DFT results

crystal, symmetry, system, method, remark, result, measured
tetragonal Al5CuPtAg, #99, under uniaxial strain of +1.5% in the [001] direction, SevenNet-l3i5 (machine-learned potential), -, strain-induced change in total energy 0.704 meV atom⁻¹; stress along the uniaxial loading direction (positive for tension) 0.979 GPa, -
cubic Ag7Ge, #225, under biaxial strain of -0.5% in the (001) plane, DFT (r2SCAN), -, theoretical density 9.945 g/cm3; average nearest-neighbor distance 2.889 Å; distance from germanium to the closest atom in its first coordination shell 2.889 Å; maximum distance from Ge to its first-shell neighbors 2.908 Å; strain perpendicular to the (001) plane 0.759 %, -
tetragonal YCaSe2, #123, -, DFT (LDA), -, ΔHf -2.01 eV/atom, -
orthorhombic CoScB2, #63, -, DFT (PBEsol), -, shear modulus 152 GPa; tensile modulus 371 GPa, -
orthorhombic TaNb5AsBi5, #44, -, rev-vdW-DF2, doubtful: it includes the strain energy of another functional's geometry, ΔHf 0.31 eV/atom, -
Na3PaHf2S6, C2/m, -, DFT (r2SCAN), -, V/N 20.5 Å^3/atom, -
Sr2H2O2ClBr, P3m1, -, DFT (LDA), -, ΔHf -2.47 eV/atom, -
double perovskite ScCa2SbO6, -, -, DFT (r2SCAN), -, static dielectric constant ε0 17.8, -
orthorhombic Na2CsBSe3, #59, -, r2SCAN+rVV10, -, me*[100] 0.70 m_e; c-axis electron effective mass 4.0 m_e; electron effective mass along b 4.6 m_e, -
orthorhombic CoNdSi2, #63, -, linear response in r2SCAN, -, total EPC strength 0.59, -
trigonal RhBaO6I, #149, under 15 GPa, DFT (LDA), -, electron effective mass 1.13 m_e, -
trigonal Zr2Sc4S9, #165, -, DFT (r2SCAN), -, intraband plasma frequency 0.92 eV; Fermi-surface rms average of vF 1.62 ×10⁵ m/s; ρ0 × λ 101 ×10⁻¹⁶ Ω m²; min. plasma freq. 0.88 eV; Drude plasma energy (maximum over directions) 1.00 eV; ρλ product along the best axis 100 ×10⁻¹⁶ Ω m², -
LaGe, Pnma, "Ga substituting for Ge, 25% Ga", DFT (r2SCAN), -, DOS within ~0.4 eV of EF 0.775 states/eV per atom, -
HfSeS4, P2/m, -, DFT (LDA), -, calculated VBM–CBM gap 0.91 eV, -
rhombohedral NiMgO3, #148, -, r2SCAN+U, -, root-mean-square displacement of Mg along one axis at 298 K 0.068 Å; root-mean-square displacement of Ni along one axis at 298 K 0.050 Å; root-mean-square displacement of O along one axis at 298 K 0.066 Å, -
Ti6O, P-31m, +2% uniaxial strain along [11-20], DFT (r2SCAN), -, V/N 15.4 Å^3/atom, unstrained Ti6O (P-31m): volume = 15.43 Å³/atom (diffraction)
PdAg4, C2/m, -, DFT (r2SCAN), -, unscreened Drude plasma energy 7.85 eV; unscreened plasma energy (minimum over polarisation directions) 7.78 eV; plasmonic figure of merit −ε′/ε″ at 633 nm 1.0; solar-weighted absorptance of an optically thick sample 24 %; fraction of daylight transmitted by a 10-nm-thick film 41 %; hyperbolic bandwidth 0.00 eV, -
tetragonal Cu4Pd5Mo, #123, -, DFT (r2SCAN), -, CIELAB lightness L* 82; CIE a* 1; yellowness (b*) 1; C*ab 2, -
hexagonal BaAlBO3F2, #190, Si substitutional on B (Si_B), r2SCAN with HSE06 band edges, -, (+1/-1) level relative to the valence band maximum 6.13 eV; (+1/-1) level's depth below the conduction band minimum 2.18 eV; (-1/-2) level relative to the valence band maximum 7.86 eV; (-1/-2) level's depth below the conduction band minimum 0.44 eV; (-2/-3) level relative to the valence band maximum 7.89 eV; (-2/-3) level's depth below the conduction band minimum 0.41 eV, -
wolframite-type MnMoO4, P2/c, -, DFT (r2SCAN), -, V/N 11.2 Å^3/atom, MnMoO4 (C2/m): volume = 14.23 Å³/atom (diffraction)
cubic Bi4Rb3O12, #229, -, DFT (r2SCAN), -, ΔHf -0.96 eV/atom, -
BaBiF7, Pa-3, -, DFT (r2SCAN), -, linear pressure coefficient of Eg 22.6 meV/GPa; calculated slope of Eg versus the natural logarithm of volume -1.15 eV; calculated derivative of the smallest direct gap with respect to ln V -1.19 eV; hydrostatic bulk modulus 50.6 GPa, -
Li2S(110) (Fm-3m) on top of LaCuO2(01-12) (R-3m), -, -, r2SCAN+rVV10 with HSE06 band edges, -, valence band step from LaCuO2 to Li2S -0.532 eV; conduction band step from LaCuO2 to Li2S -0.0238 eV, -
monoclinic NaC6O2Br4, #14, -, r2SCAN+rVV10, -, V/N 17.5 Å^3/atom, "volume = 17.77 Å³/atom (100 K, diffraction)"